Gold has a first ionisation energy of 9.23 eV.

Mercury has a first ionisation energy of 10.44 eV.